First-principles data

According to DFT-r2SCAN, Ga and Mg on each other's sites in MgGa2SiN4 in I-42m (charge: 0) has a total energy change on exchanging the positions of two nearby atoms of 0.53 eV. Experiment gives unstrained Mg2PN3 (Cmc21) a band gap of 5.0 eV (powder, diffuse reflectance). At the RS-DDH level, wurtzite-derived Mg2PN3 (+1.2% uniaxial deformation along [010]) shows a calculated band gap of 5.68 eV. According to DFT-r2SCAN, chalcopyrite-type CuPN2 (-2.4% uniaxial deformation along [001]) has a mean transverse normal strain of 0.956 %. According to DFT-r2SCAN, YPdF6 in P-1 has a vibrational contribution to the free energy at 50 K of 47 meV atom⁻¹, a vibrational contribution to the free energy at 100 K of 44 meV atom⁻¹, a vibrational contribution to the free energy at 200 K of 29 meV atom⁻¹, a vibrational contribution to the free energy at 298 K of 5 meV atom⁻¹, a vibrational contribution to the free energy at 600 K of -107 meV atom⁻¹ and a vibrational contribution to the free energy at 1000 K of -314 meV atom⁻¹. At the r2SCAN+rVV10 level, K2CeBr2Cl4 in C2/m shows an elastic constant C44 of 2.4 GPa, an elastic constant C55 of 4.5 GPa, an elastic constant C66 of 4.3 GPa, an elastic constant C15 of -1.5 GPa, an elastic constant C25 of -0.5 GPa and an elastic constant C35 of 1.6 GPa. According to MACE-MPA-0 (machine-learned potential), ZrTaC2 in R-3m has an atomic volume of 12.0 Å³ per atom. According to DFT-HSE06, a complex of P-site S and In-site Mg in zincblende indium phosphide has a binding energy of the complex (isolated defects minus complex) for Mg(In)′ + S(P)^{•} ⇌ (Mg(In)–S(P))^{×} of 0.61 eV. At the DFT-r2SCAN level, Y4C3 in I-43d shows a crystallographic density Dx of 5.32 g/cm3, an energy relative to competing phases of 52 meV atom⁻¹ and an atomisation energy per atom of 6.01 eV/atom.